Calculations on rhombohedral IrPt2B2 (R-3m) with r2SCAN yield a mass density of 16.61 g/cc, a cohesive energy (E_coh) of 6.38 eV per atom and a total density of states (TDOS) at EF of 0.361 per eV per atom.
With PET-OMAD-S (machine-learned potential), we obtain for ZrTaNb2N4 (P-6m2) a polycrystalline shear modulus in the Voigt-Reuss-Hill approximation of 156.3 GPa, a Hill-averaged Young's modulus of 395.6 GPa, a C11 of 483.9 GPa, a C12 of 179.8 GPa, a C13 of 177.9 GPa and a C33 of 490.6 GPa.
With PBE linear response, mean field, we obtain for tetragonal AgMnTe2 (I-42d) (transition: Curie) a MFA Curie temperature from linear-response Jij of 457 K.
With PBE, we obtain for monoclinic Mg2YNbO6 (Cc) a theoretical energy band gap of 3.48 eV.
Calculations on hexagonal Hf2RuC (P6_3/mmc) with PBEsol yield a bulk resistivity at room temperature of 35.4 uOhm cm.
Calculations on cubic CdO (Fm-3m) (-1.5% biaxial strain in the (111) plane) with PBE+D3(BJ) (remark: doubtful) yield a density of electronic states g(E) within roughly 0.2 eV on either side of the Fermi level of 0.043 states/eV per atom.
With PET-OMAD-S (machine-learned potential), we obtain for cubic ZrHg3 (Pm-3m) a polycrystalline shear modulus in the Voigt-Reuss-Hill approximation of 30.23 GPa, a Hill-averaged Young's modulus of 82.56 GPa, a C11 of 128.0 GPa, a C12 of 89.36 GPa, a C44 of 40.85 GPa and a polycrystalline Poisson's ratio ν (Hill average) of 0.365.
Calculations on orthorhombic KFe2S3 (Cmcm) with r2SCAN yield a maximum magnetic moment on an individual atom of 3.07 μ_B and a volume magnetization μ0M of 0.00 T.
With VASP (PBEsol), we obtain for sodium-doped SnSe with a dopant concentration of 10^19.03 cm⁻³, annealed at 250 °C after growth at 380 °C, an anion share of 1 and a hydrogen partial pressure of 10^−2 bar (remark: in holes, at the solubility limit) a log10 of the doping limit in cm⁻³ of 20.46.
With PBE, we obtain for LiNbO3-type MnSnO3 (remark: not the ground state) a theoretical energy band gap of 0.00 eV.
As measured, LaNbO4 (C2/c) at ambient pressure has a volume of 13.85 Å³/atom (diffraction). With PET-OMAD-S (machine-learned potential), we obtain for fergusonite LaNbO4 (at 8 GPa) a cell volume per atom of 13.0 Å³/atom.
Calculations on hexagonal TiMoN2 (P-6m2) with PBEsol yield a C13 of 194.4 GPa, a C33 of 600.7 GPa, a C44 of 153.2 GPa, an intraband plasma frequency ωp (isotropic average) of 3.857 eV, an intraband plasma energy for polarisation parallel to the basal plane of 4.135 eV and a Drude plasma frequency for light polarized along c of 3.230 eV.
Calculations on triclinic CaTiSi2O7·3H2O (P1) with r2SCAN yield a theoretical minimum vertical gap between the valence and conduction bands of 4.17 eV.
Calculations on cubic YAg (Pm-3m) with PBEsol with the coupling to phonons yield an electronic heat capacity coefficient γel of 3.57 mJ/(mol K²).
Calculations on tetragonal TiCd (P4/nmm) (+2% biaxial strain in the (001) plane) with PBEsol yield a resistivity–mean free path product in the basal plane of 13.81 10⁻¹⁶ Ω m², a c-axis resistivity–mean free path product of 16.07 10⁻¹⁶ Ω m² and an average in-plane normal stress (+ tensile, − compressive) of 2.599 GPa.
In the lab, CaSe (Fm-3m) at ambient pressure shows a highest zone-centre phonon of 168 cm⁻¹ (single crystal, infrared reflection). With LDA, we obtain for rock-salt CaSe (Fm-3m) (at 4 GPa) (remark: without LO-TO splitting) a highest phonon wavenumber at q = 0 (without LO–TO splitting) of 217 cm⁻¹.